PET-OMAD-S (machine-learned potential) gives ZnAu₂Hf in #225 a bulk modulus K of 148 GPa.
PET-OMAD-S (machine-learned potential) predicts that Na₃KI₄ in #221 has a bulk modulus K of 14 GPa.
PET-OMat-S+D3(BJ) (machine-learned potential) predicts that B₄PAsSb₂ in #121 has a bulk modulus K of 119 GPa.
PET-OMAD-S (machine-learned potential) predicts that LiNa₇Se₄ in #215 has a bulk modulus K of 26 GPa.
r²SCAN+rVV10 gives SnPb₃Rb₄ in #218 a bulk modulus K of 13 GPa.
r²SCAN gives rock-salt scandium mononitride in #225 a bulk modulus K of 213 GPa. When ScN (Fm-3m) is measured, the bulk modulus is 221 GPa (powder, synchrotron XRD in a diamond anvil cell to 53.9 GPa).
GGA-PBE predicts that EuNi2Ru2B4 in P42mc has a bulk modulus K of 208 GPa.
PET-OMAD-S (machine-learned potential) predicts that CdMgSe₂ in #156 has a bulk modulus K of 47 GPa.
PET-OMat-S (machine-learned potential) predicts that NbAlC₂ in #166 has a bulk modulus K of 235 GPa.
MACE-MPA-0 (machine-learned potential) gives Ni₂TiSrSb₂ in #160 a bulk modulus K of 68 GPa.
GGA-PBEsol gives ZnO (zinc(II) oxide) ((0001)-plane biaxial strain: +1%) a bulk modulus K of 141 GPa. Experiment gives unstrained ZnO (P63mc) a bulk modulus of 144.7 GPa (optical interferometry).
GGA-PBEsol gives SnPb₂S₃ in #139 a bulk modulus K of 60 GPa.
GGA-PBEsol predicts that GaAl₃Sb₄ in #215 has a bulk modulus K of 53 GPa.
PET-OMAD-S (machine-learned potential) gives lonsdaleite (carbon) a bulk modulus K of 429 GPa. In experiments on C (diamond, Fd-3m), the bulk modulus is 442 GPa.
GGA-PBE predicts that Be₂CaN₂ in #70 has a bulk modulus K of 158 GPa.
r²SCAN gives TiHfBa₂O₆ in #99 a bulk modulus K of 154 GPa.
r²SCAN gives Cr₂MoSi₆ in #139 a bulk modulus K of 215 GPa.
r²SCAN+rVV10 gives SnBaRb₂Po₄ in #121 a bulk modulus K of 17 GPa.
GGA-PBEsol gives ZnHgSe₂ in #160 a bulk modulus K of 56 GPa.
PET-OMAD-S (machine-learned potential) predicts that AlB2-type TiB2 in P6/mmm has a bulk modulus K of 243 GPa. When it is measured, the bulk modulus is 260 GPa (powder, high-pressure X-ray diffraction).
PET-OMat-S (machine-learned potential) predicts that LiYGe in #186 has a bulk modulus K of 62 GPa.
GGA-PBEsol gives zinc-blende InP in F-43m (-1.5% biaxial strain in the (001) plane) a bulk modulus K of 71 GPa. In the lab, unstrained InP (cubic, F-43m) shows a bulk modulus of 71 GPa.
r²SCAN+U predicts that BeCl2 in I-42d has a bulk modulus K of 18 GPa.
CHGNet 0.3.0 (machine-learned potential) gives MoW3O12 in Im-3m a bulk modulus K of 189 GPa.